First-principles data

Crystal & Space group & Case & experiment & Functional & Remark & Result \\
\hline
β-Sn$_{3}$N$_{4}$(0001) surface & - & 5.2 Å thin film & - & PBE & - & work function φ 5.7 eV \\
zircon-type VLuO$_{4}$ & - & - & band gap = 3.79 eV (normal-incidence reflectance maximum) & HSE06 & - & calculated min. direct gap 4.48 eV \\
InBiAg$_{2}$Te$_{4}$ & I$\bar{4}$2m, No. 121 & - & - & derived from perturbation theory for the dielectric response (r²SCAN) & - & maximum principal refractive index n$_{max}$ 3.25; ⟨Z*⟩(In) 2.79 e \\
LiGeI$_{3}$ & P3m1, No. 156 & - & - & r²SCAN+rVV10 & - & formation energy from the elements -0.7 eV atom⁻¹ \\
PtReW & P$\bar{6}$m2, No. 187 & wavelength: 633, thickness: 10 & - & PBEsol & - & smallest principal plasma frequency ħω_p 3.28 eV; reflectance at 633 nm 65 %; −ε′/ε″ (633 nm) 0.19; L* 83; a* value 1; CIE 1976 colour parameter b* 1 \\
Tc$_{2}$CdO$_{8}$ & P$\bar{3}$m1, No. 164 & - & - & r²SCAN & - & magnetization M 0.0 μ_B/atom \\
Ba$_{3}$As$_{6}$P$_{8}$ & C2/m, No. 12 & - & - & r²SCAN & - & magnetization M 0.0 μ_B/atom \\
ordered MnSe$_{0.75}$S$_{0.25}$ & R$\bar{3}$m, No. 166 & - & - & r²SCAN+rVV10 & - & formation energy from the elements -0.9 eV atom⁻¹ \\
BeSO4 & I-4 & - & - & PET-OMat-S (machine-learned potential) & - & bulk elastic modulus 34 GPa \\
Tl5YS4 & R3m & - & - & r²SCAN+rVV10 & - & magnetization M 0.0 μ_B/atom \\
BiSbSeTe$_{2}$ & C2/m, No. 12 & 2D sheet, layer count 1 & - & PET-OMat-S+D3(BJ) (machine-learned potential) & - & cleavage energy E$_{cl}$ 0.4 J/m^2 \\
LuNiGa2 & Cmcm & - & - & r²SCAN, for the best-conducting or the mean polarisation & above a zero of ε1 at 1.28 eV that is too damped to count & ħω_p of the lowest plasmon (most conductive polarisation or polarisation average) 14.92 eV \\